First-principles data

At the DFT-HSE06 level, Rb2Pb2Se3 in C2/c shows a calculated least direct gap of 2.00 eV.

According to r²SCAN+rVV10 with independent particles and HSE06's gap, at 589 nm, NaCaTaS4 in Pnma has a birefringence at 589 nm, if that lies below the direct gap of 0.092 and a refractive index at 589 nm, if that lies below the direct gap of 2.28.

At the VASP (PBEsol with hybrid band edges) level, ZnTe grown at 1000 °C (anion share 0.8) with Li at a doping level of 10^19.5 cm⁻³ shows a log10 of the holes per cm³ of 18.56, an acceptor level of 0.0447 eV, a log10 of the solubility per cm³ of 21.08 and a supersaturation of -0.284 eV.

At the DFT-PBE level, Pt2TaAl in P6_3/mmc shows a volume of 16.5 Å³/atom.

Measurements on U(BO3)2 (C2/c) find a density of 5.1 g/cm³ (calculated from X-ray cell, X-ray diffraction). According to r²SCAN+rVV10, U(BO3)2 in C2/m has a density of 4.79 g/cm³ and a cohesive energy of 6.70 eV/atom.

At the DFT-r2SCAN level, Li2CrMn2As3 in R-3m shows an energy of formation of -0.51 eV/atom.

According to DFT-r2SCAN, Ni8FeS8 in Fm-3m has a volume of 14.7 Å³/atom.

According to DFT-r2SCAN, NiPdAl3 in P3m1 has a density of 5.55 g/cm³, an energy above competing phases of 21 meV/atom, a cohesive energy of 4.61 eV/atom and a states at Fermi level of 0.23 per eV per atom.

At the PBEsol, for one domain at 0 K level, CeZr2O6 in Pca2_1 shows a size of the longitudinal piezoelectric coefficient d along c of 2.3 pC/N.

According to PBEsol, Reuss's bound at 300 K, LuZn12 in I4/mmm has a Reuss bulk modulus at 300 K by PBEsol of 89.1 GPa.

When IrAl (Pm-3m) is measured, the density is 13.709 g/cm³ (X-ray). According to DFT-r2SCAN, CsCl-type IrAl has a density of 13.58 g/cm³, a cohesive energy of 6.40 eV/atom and a states at Fermi level of 0.184 per eV per atom.

According to DFT-r2SCAN, Li2ReRuP2 in P-4m2 has an energy of formation of -0.53 eV/atom.

When HfO2 (monoclinic, P21/c) is measured, the formation enthalpy is -1144.7 kJ/mol (298 K). At the DFT-r2SCAN level, HfO2 in Pmn2_1 shows an energy of formation of -3.80 eV/atom.

Experimentally, unstrained BaZrO3 (Pm-3m) has an electronic permittivity of 4. According to DFT-PBEsol, cubic perovskite BaZrO3 ((110) in-plane biaxial strain of +2%) has a mean electronic relative permittivity of 4.952 and a long-wavelength refractive index (mean over directions) of 2.225.

According to r²SCAN+rVV10, YSiBr in P-3m1 has a net moment of 0.00 μB/atom.

Experimentally, Ti3Au (Pm-3n) has a volume of 16.54 Å³/atom (diffraction). According to DFT-r2SCAN, A15 Ti3Au has a volume of 16.4 Å³/atom.